Task: give the experimental result for K5Te3 (I4/m, Z = 4, X-ray diffraction).
Answer: unit cell volume 1202 Å³

Q: What unit cell volume has been measured for VMoO5 (P4/n, Z = 2, diffraction)?
A: 186.2 Å³.

Q: What unit cell volume has been measured for Al3Ni2 (P-3m1, Z = 1)?
A: 69.06 Å³.

Task: give the experimental result for ThOs4B4 (NdCo4B4 type, P42/n, Z = 2, X-ray diffraction).
Answer: unit cell volume 229.7 Å³

Task: give the experimental result for H7C5SNO5 (P21/c, Z = 4, 100 K, diffraction).
Answer: unit cell volume 772.6 Å³

Q: What unit cell volume has been measured for PrAl3(BO3)4 (huntite, R32, hexagonal axes, 60 atoms per cell)?
A: 554.4 Å³.

Q: What unit cell volume has been measured for MoP (WC type, P-6m2, Z = 1)?
A: 28.71 Å³.

Q: What unit cell volume has been measured for Yb2S3 (hexagonal, R-3c, hexagonal axes, Z = 6)?
A: 729 Å³.

Task: give the experimental result for ZrSe2 (CdI2 type (C6), P-3m1, Z = 1).
Answer: unit cell volume 77.41 Å³

Q: What unit cell volume has been measured for PbTiO3 (tetragonal perovskite, P4mm, 5 atoms per cell, 298 K)?
A: 62.9 Å³.

Task: give the experimental result for CuH6SO7 (Cc, 60 atoms per cell, diffraction).
Answer: unit cell volume 530.8 Å³

Task: give the experimental result for Cr3C (Pnma, 16 atoms per cell).
Answer: unit cell volume 159.5 Å³